Ca3Pd2Sn2 [Pbcm] by DFT-r2SCAN -> rigidity modulus 27 GPa, tensile modulus 70 GPa
monoclinic SnNb₅Se₈ [No. 12] by DFT-r2SCAN -> imaginary part of the interband dielectric function at 3 eV 10, imaginary part of the interband dielectric function at 5 eV 12
monoclinic Ta₂TiVC₃ [No. 8] by PET-OMat-S (machine-learned potential) -> ΔHf -0.72 eV/atom
cubic CuNbF₆ [No. 225], (110) slab, top layer 2 F, then CuNbF₂ by DFT-r2SCAN -> Δz of surface F (positive away from the slab center) -0.02 Å
cubic Ba₂ScSbO₆ [No. 225] by DFT-PBEsol (remark: without LO-TO splitting) -> top zone-centre optical mode 750 cm-1
Fe2Pt6Au [C2/m] by DFT-r2SCAN -> EFG Vzz (Fe) -1.55 ×10²¹ V/m², asymmetry parameter of the electric field gradient at Fe 0.02
rhombohedral Sr₃CoScO₆ [No. 167] by r2SCAN+U -> theoretical band gap 3.23 eV
rhombohedral CoPtSi₄ [No. 166] by DFT-r2SCAN -> unscreened free-carrier plasma energy ħω_p 4.91 eV, smallest eigenvalue of the unscreened plasma frequency tensor 4.21 eV, lowest-energy plasmon 21.41 eV, αs (opaque sample) 48 %, visible light transmittance of a 10 nm film 42 %, width of the energy range where the principal components of Re ε differ in sign 0.00 eV
Y4CSeS2 [P2/m] by PET-MAD-S 1.6 (machine-learned potential) -> ΔHf -1.88 eV/atom
Sr7H12Br2 [P-6], holes by HSE06+SOC -> maximum PF/τ at 300 K 10 ×10¹⁰ W/(m K² s), maximum PF/τ at 600 K 19 ×10¹⁰ W/(m K² s), maximum PF/τ at 900 K 26 ×10¹⁰ W/(m K² s)
α-trizinc divanadate by r2SCAN, quasi-harmonic to first order -> αV/3 at 300 K (r2SCAN) 10.5 ppm/K, mean αL (r²SCAN, 300–1000 K) 11.8 ppm/K, r2SCAN-calculated mean Grüneisen constant at 300 K 1.41, thermal pressure coefficient αK_T at 300 K calculated with r²SCAN 3.98 MPa/K; vs expt.: linear thermal expansion coefficient 18.1 10⁻⁶/K (298 to 873 K, mean coefficient)
monoclinic TaW₃S₃Se₅ [No. 8], V_Se× (site 1 of 5), 24-site supercell, all Δμ = 0 relative to the elemental phases by rVV10 -> ΔEf 3.03 eV
cubic Hf₂NbPt [No. 225] by DFT-r2SCAN -> ΔHf -0.51 eV/atom
Y5Ir2Ag [I4/mcm] by DFT-r2SCAN -> bulk resistivity times mean free path along the axis where the product is largest 33.0 ×10⁻¹⁶ Ω m²
monoclinic Ti₅WC₆ [No. 12] by DFT-r2SCAN -> Ti 3d PDOS per atom integrated over occupied states 2.7, W 5d PDOS per atom integrated over occupied states 4.5, C 2p PDOS per atom integrated over occupied states 3.4, DOS-weighted average of E − EF over occupied C 2p states -3.86 eV
In2AlGaS4 [P1] by DFT-r2SCAN -> transverse sound velocity vt of the polycrystalline aggregate 2.434 km s⁻¹, elastic-constant Debye temperature TD 278.1 K
trigonal Ca₃Li₂Zn₂P₄ [No. 164] by DFT-HSE06 -> theoretical band gap 1.54 eV
BaIr2Sn2 [I4/mmm] by DFT-r2SCAN -> 5d-projected local density of states at the Fermi level per eV per barium atom 0.22, 5d-projected local density of states at the Fermi level per eV per iridium atom 0.25, 5s-projected local density of states at the Fermi level per eV per tin atom 0.035, 5p-projected local density of states at the Fermi level per eV per tin atom 0.19
trigonal Ra₃MgTa₂O₉ [No. 164] by DFT-HSE06 -> theoretical minimum direct energy gap 4.99 eV, theoretical SOC-corrected band gap 4.76 eV, theoretical smallest direct gap including spin–orbit coupling (SOC) 4.76 eV
orthorhombic Mn₃Pb [No. 63] by DFT-r2SCAN -> ρ 8.52 g/cc, decomposition energy ΔEd (compound minus competing phases) 134 meV atom⁻¹, energy of cohesion 2.99 eV/atom, D(EF) 0.59 per eV per atom
monoclinic Na₃Tl₃CrBr₈ [No. 12] by r2SCAN+U+rVV10 -> volume 31.4 A^3/atom
cubic Mg₂Pd₆B [No. 225] by DFT-r2SCAN -> unscreened free-carrier plasma energy ħω_p 4.49 eV, lowest-energy plasmon 13.27 eV, plasmonic figure of merit −ε′/ε″ at 633 nm 0.35, αs (opaque sample) 37 %, visible light transmittance of a 10 nm film 22 %, avg. Im ε_inter for λ from 800 to 2500 nm 31
SrCeCuSe4 [P21/m] by r2SCAN+rVV10 -> 4d-projected local density of states at the Fermi level per eV per strontium atom 0.017, 5d-projected local density of states at the Fermi level per eV per cerium atom 0.047, 4f-projected local density of states at the Fermi level per eV per cerium atom 2.85, 3d-projected local density of states at the Fermi level per eV per copper atom 0.13, 4p-projected local density of states at the Fermi level per eV per selenium atom 0.13
tetragonal Cu₁₂Au₃Zn [No. 123] by DFT-r2SCAN -> reflectivity for light of wavelength 450 nm 55 %, reflectivity for light of wavelength 550 nm 66 %, reflectivity for light of wavelength 633 nm 75 %, reflectivity for light of wavelength 650 nm 78 %